Computed values

With DFT-r2SCAN, we obtain for Na8Mg9Al6SiP16 in No. 1 an average volume per atom of 21 Å^3/atom. With DFT (LDA), we obtain for VIr3 in Pm-3m an average volume per atom of 13 Å^3/atom. When VIr3 (Pm-3m) is measured, the volume is 13.83 Å³/atom (diffraction). With PET-MAD-S 1.6 (machine-learned potential), we obtain for Cu7Cd in Fm-3m (at 20 GPa) an average volume per atom of 11 Å^3/atom. Calculations on Ba2InP2 in No. 36 with DFT-r2SCAN yield an average volume per atom of 32 Å^3/atom.